DFT results

tetragonal Li2InGaSe4 in I-4 by r2SCAN+rVV10 => calculated band gap 2.4 eV
orthorhombic Sr3LaTi4N8 in Cmm2 by DFT (r2SCAN) => mean atomic volume 14 Å^3/atom
CuZn2GaTe4 in I-42m by an optimally tuned hybrid (PBE-based) => SR exact-exchange weight from optimal tuning 29.8 %, spread of the WF selected for tuning 7.31 Å²
cubic CuNi2O4 in Fd-3m by r2SCAN+U => avg. Bader charge (Cu) 1.22 e, avg. Bader charge (Ni) 1.43 e, avg. Bader charge (O) -1.02 e
tetragonal K2Sc2Bi2Se in I4/mmm, Cl at the Se position (Cl_Se), 1 in 5 by DFT-PBEsol => N(E) within ~0.4 eV of EF 0.340 states/eV per atom
hexagonal SrCdAsH in P63mc by r2SCAN shifted to the HSE06 gap => calculated onset energy in excess of the band gap Eg 0.03 eV, direct optical absorption onset E_onset at 10 μm⁻¹ 2.90 eV, direct absorption coefficient at 589 nm 4.4 per μm, ideal solar cell efficiency η (thickness L = 0.5 μm, direct absorption) 25.2 %
triclinic Bi2V3(PO4)6 in P1 by r2SCAN+U => Js 0.078 T
rhombohedral CdPdF6 in R-3, self-trapped electron by DFT (r2SCAN) => polaron binding energy 0.93 eV, Ec − Et 1.92 eV, lattice distortion energy 0.99 eV, hopping barrier 0.35 eV
tetragonal bismuth copper oxyselenide (BiCuOSe) in P4/nmm, Cu on the Bi site (Cu_Bi), in the growth that favours it most by r2SCAN with HSE06 band edges (remark: further charges may be stable) => formation energy E_f of the defect with charge -1 for a Fermi level at the top of the valence band 0.98 eV, formation energy E_f of the defect with charge -2 for a Fermi level at the top of the valence band 1.75 eV
monoclinic Ra2AcIrO6 in C2/m by DFT (r2SCAN) => N(EF) with SOC 0.13 per eV per atom
triclinic SrAsS3 in P1 by r2SCAN+rVV10 => valence-band separation Ev1 − Ev2 0.24 eV
a-B45N45H10 (density 3.070 g/cm³) by r2SCAN+rVV10 (remark: a learned potential made the glass; the glass is under strong stress) => average BEC of B 2.05 e, average BEC of H 0.30 e, average BEC of N -2.09 e
triclinic RbMnO2 in P-1 by r2SCAN+U => mean atomic volume 17 Å^3/atom
spinel cadmium chromium sulfide in Fd-3m by DFT (r2SCAN) => mean atomic volume 19 Å^3/atom; vs observed: volume = 19.05 Å³/atom (diffraction)
tetragonal Co2B(110) on a tetragonal Zr2Si(101) substrate by r2SCAN+rVV10 => work of separation 4.50 J/m², minimum distance across the interface d_min 2.26 Å, Φ(Co2B) − Φ(Zr2Si) 1.57 eV
rhombohedral Li3CuCl6 in R3 by BEEF-vdW => net magnetization 0.2 μ_B/atom
tetragonal ScNi2B2 in I4/mmm by DFT (r2SCAN) => bandwidth of spin-wave excitations 170 meV
α-calcium fluoride by r2SCAN+rVV10 (remark: without LO-TO splitting) => highest Γ-point phonon frequency 334 cm-1; vs observed: highest zone-centre phonon = 323 cm⁻¹ (fluorite, single crystal, 300 K, Raman spectroscopy)
orthorhombic YBi3 in Pmm2 by r2SCAN+rVV10 => ε1 at 633 nm -2.5, imaginary part of the relative permittivity at 633 nm 31
Al2Si2SbP in Pm, 1 + 1 superlattice by PET-MAD-S 1.6 (machine-learned potential) => mean atomic volume 23 Å^3/atom
RbLiF2 in C2/c by DFT (r2SCAN) => K/G 2.19, compressional wave velocity 4.05 km/s, transverse acoustic velocity 2.16 km/s, mean acoustic wave velocity 2.41 km/s, Debye temperature θD 287 K, minimum lattice thermal conductivity κ_min 0.75 W/mK
Ag3Sb3O6(PO4)2 in P21/c, 121Sb Mössbauer spectrum by DFT (r2SCAN) => mean isomer shift δ with respect to InSb 8.72 mm/s
hexagonal IrNb3S6 in P6322 by DFT (r2SCAN) => mean Bader atomic volume of iridium 15.6 Å^3, mean Bader atomic volume of niobium 13.1 Å^3, mean Bader atomic volume of sulfur 19.7 Å^3
Hf2Co2Ag in P4/mbm by DFT-PBEsol => formation energy per atom -0.3 eV/atom